Calculated properties

According to r2SCAN meta-GGA, Nd3CuSiS7 (P63) has a wavenumber of the most intense Raman band of 398 cm^-1, a % of total integrated Raman intensity in the dominant peak of 23, a Raman scattering efficiency of the most intense mode of 350 ×10⁻⁹ per cm per sr, a total Raman scattering efficiency of 1500 ×10⁻⁹ per cm per sr and an average electronic contribution to the dielectric constant of 6.78.

At the r²SCAN+rVV10 level, CsVSe2 (I4122) shows a calculated density of 3.84 g/cm^3, an energy above the convex hull of competing phases of 314 meV atom⁻¹ and an atomization energy per atom of 3.70 eV/atom.

According to r2SCAN meta-GGA, RbGe (rubidium monogermanide) (P-43n) has a calculated band-gap energy of 1.42 eV.

According to r2SCAN meta-GGA, Ti2CrPt (P4/mmm) has a real dielectric function ε1(633 nm) of 2.0 and an ε″(633 nm) of 23.

According to r2SCAN meta-GGA, Ag4Au3In (Immm) has a mean Bader charge on silver atoms of 0.12 e, a mean Bader charge on gold atoms of -0.42 e and a mean Bader charge on indium atoms of 0.80 e.

At the r²SCAN+rVV10 level, the (0001) surface of Y2AgAuS4 (P-6m2) (ending in half a plane of Ag over S) shows a direction-averaged surface stress (tensile positive) of 0.0 N/m.

According to r²SCAN+rVV10, TlGaO2 (P212121) has an E_f of -1.59 eV/atom.

According to r2SCAN meta-GGA, YPd3Sn2 (P63/mmc) has a real dielectric function ε1(633 nm) of -4.0 and an ε″(633 nm) of 13.

At the r2SCAN meta-GGA level, Ca2AcSbO6 (Pc) shows an Eg (r2SCAN, no SOC) of 4.54 eV.

At the r²SCAN with HSE06 band edges level, a S substitutional on N in La(CN2)Cl (P21/m) (site 2e at 0.12 0.25 0.88) shows a transition level ε(+/-) measured from the VBM of 2.99 eV and a transition level ε(+/-) measured down from the CBM of 1.67 eV.

According to r2SCAN meta-GGA, LaRuSi3 (I4mm) has a real dielectric function ε1(633 nm) of -1.9 and an ε″(633 nm) of 25.

According to DFT (PBE), MgIn2S4 (magnesium thioindate) (Imma) has a cell volume per atom of 22.8 Å³/atom. In the lab, MgIn2S4 (Fd-3m) shows a volume of 21.80 Å³/atom (diffraction).

According to r²SCAN+rVV10, HfTe5 (Cmcm) has a reflectance at 450 nm of 35 %, a reflectance at 550 nm of 41 %, a reflectance at 633 nm of 48 % and a reflectance at 650 nm of 49 %.

At the r2SCAN meta-GGA level, Ca13Pt2 (P-1) shows a partial DOS of Ca 3d states at EF per eV and Ca atom of 0.64 and a partial DOS of Pt 5d states at EF per eV and Pt atom of 0.041.

According to Meep, on r²SCAN with the gap of HSE06, HfSnS3 (R-3) has a wire-grid extinction ratio (ER) at λ = 193 nm of 26.4 dB and a wire-grid polarizer transmittance at 193 nm of 28 %.

According to SG4, cubic perovskite BaMoO3 (Pm-3m) has a lowest zone-center optical phonon frequency (negative if imaginary) of 137.8 cm^-1.